1. InGaAl4P2Sb4 in Cm: PET-OMat-S (machine-learned potential) aggregate compressional wave velocity V_P 4.750 km s⁻¹, shear sound speed (polycrystalline) 2.700 km s⁻¹, Debye temperature from elastic constants 295.4 K
2. body-centered cubic Nb: GFN1-xTB (tight binding) aggregate compressional wave velocity V_P 4.265 km s⁻¹, shear sound speed (polycrystalline) 2.109 km s⁻¹, Debye temperature from elastic constants 263.7 K [measured: longitudinal speed of sound = 5068 m/s, or 5.068 km/s (293 K), transverse speed of sound = 2092 m/s (293 K), Debye temperature = 277 K (calorimetric, low-temperature specific heat)]
3. CaAgAs in P-6m2: r²SCAN aggregate compressional wave velocity V_P 4.197 km s⁻¹, shear sound speed (polycrystalline) 2.194 km s⁻¹, Debye temperature from elastic constants 256.8 K [measured: CaAgAs (P-62m): Debye temperature = 278 K (single crystal, calorimetric, low-temperature Cp/T fit with T^3 and T^5 terms)]
4. Ru₂Pt₂PdMn₂Ni in C2/m: GGA-PBEsol aggregate compressional wave velocity V_P 5.565 km s⁻¹, shear sound speed (polycrystalline) 3.124 km s⁻¹, Debye temperature from elastic constants 436.8 K
5. VMo3Cu4Al4 in I4mm: GGA-PBEsol aggregate compressional wave velocity V_P 5.930 km s⁻¹, shear sound speed (polycrystalline) 2.976 km s⁻¹, Debye temperature from elastic constants 415.3 K
6. half-Heusler TiPtGe: HSE aggregate compressional wave velocity V_P 5.187 km s⁻¹, shear sound speed (polycrystalline) 2.683 km s⁻¹, Debye temperature from elastic constants 345.2 K
7. AlIn₂Se₂S₂ in C2/m: HSE aggregate compressional wave velocity V_P 4.265 km s⁻¹, shear sound speed (polycrystalline) 2.423 km s⁻¹, Debye temperature from elastic constants 286.1 K